Measured properties

SrNiSn2 (Cmcm, Z = 4, single crystal, single-crystal X-ray diffraction) by measurement -> volume of the unit cell 389 Å³
MnSiO3 (P-1, 50 atoms per cell, diffraction) by measurement -> volume of the unit cell 575 Å³
YOF (α, tetragonal, P4/nmm, Z = 2) by measurement -> volume of the unit cell 84 Å³
NbMn2 (C14, P63/mmc, 12 atoms per cell) by measurement -> volume of the unit cell 165 Å³
Ho7InCo4Ge12 (P4/m, Z = 1, 293 K, diffraction) by measurement -> volume of the unit cell 446 Å³
Ca5MnPb3 (P63/mcm, 18 atoms per cell) by measurement -> volume of the unit cell 532 Å³
Ca2GeO4 (Pnma, 28 atoms per cell, 295 K, diffraction) by measurement -> volume of the unit cell 405 Å³
K2HgO2 (I4/mmm, 10 atoms per cell, diffraction) by measurement -> volume of the unit cell 214 Å³
AcOBr (P4/nmm, 6 atoms per cell) by measurement -> volume of the unit cell 136 Å³
InP (F-43m, Z = 4, single crystal, 300 K) by measurement -> volume of the unit cell 201 Å³
MgAl2O4 (spinel, Fd-3m, 56 atoms per cell, 299 K, synthetic) by measurement -> volume of the unit cell 528 Å³
EuF3 (Pnma, Z = 4, diffraction) by measurement -> volume of the unit cell 204 Å³
C8H10Cl3PTi (P-1, Z = 2, 218 K, diffraction) by measurement -> volume of the unit cell 560 Å³
Ta5P3 (Pnma, Z = 8, diffraction) by measurement -> volume of the unit cell 987 Å³
Ti2N (anti-rutile type, P42/mnm, Z = 2, 298 K) by measurement -> volume of the unit cell 74 Å³
Dy2Ti2O7 (cubic pyrochlore, Fd-3m, 88 atoms per cell, single crystal, 142 K, neutron Larmor diffraction) by measurement -> volume of the unit cell 1040 Å³
CaPtAs (I41md, Z = 12) by measurement -> volume of the unit cell 765 Å³
CeNiGe3 (orthorhombic SmNiGe3-type, Cmmm, Z = 4, 300 K, Cmmm setting, powder x-ray diffraction with Si reference) by measurement -> volume of the unit cell 377 Å³
BaSi3Pt (I4mm, 10 atoms per cell, single crystal, single-crystal X-ray diffraction) by measurement -> volume of the unit cell 195 Å³
Tl2Ba2CaCu2O8 (tetragonal, I4/mmm, 30 atoms per cell) by measurement -> volume of the unit cell 436 Å³
BaSm2CuO5 (P4/mbm, 18 atoms per cell, 295 K, synchrotron powder diffraction) by measurement -> volume of the unit cell 255 Å³
RbSmS2 (R-3m, hexagonal axes, Z = 3, 293 K, diffraction) by measurement -> volume of the unit cell 340 Å³
GdAu (Cmcm, 8 atoms per cell) by measurement -> volume of the unit cell 191 Å³
Na2MgAlF7 (Ima2, 44 atoms per cell, diffraction) by measurement -> volume of the unit cell 512 Å³
Ni3S4 (Fd-3m, 56 atoms per cell, diffraction) by measurement -> volume of the unit cell 899 Å³
C11H7 (P-1, Z = 4, 200 K, diffraction) by measurement -> volume of the unit cell 716 Å³
C4H8O5N2 (Pnma, 76 atoms per cell, 219 K, diffraction) by measurement -> volume of the unit cell 698 Å³
BaTiS3 (BaNiO3 type, P63/mmc, Z = 2, hexagonal axes, may be orthorhombic) by measurement -> volume of the unit cell 229 Å³
Cu3As (cubic, domeykite, I-43d, Z = 16) by measurement -> volume of the unit cell 882 Å³